crystal	symmetry	system	method	result	measured
antifluorite Li2Te	-	uniaxial strain ∥ [111]: +1.2%	HSE06	calculated minimum direct band gap 3.921 eV	-
Ag	Fm-3m	-	SevenNet-l3i5 (machine-learned potential)	atomic volume 18.1 A^3/atom	volume 17.05 Å³/atom (293 K, diffraction)
BaTiS3	P63/mmc	-	HSE06	calculated band gap E_g 0.32 eV	BaTiS3 (hexagonal room-temperature phase, P63cm): band gap 0.3 eV (300 K, scanning tunnelling spectroscopy)
Pt4Zn3Ge5	P-43m	-	PBEsol	300 K nanowire resistivity for a square cross section 8 nm on a side 43.6 μΩ-cm	-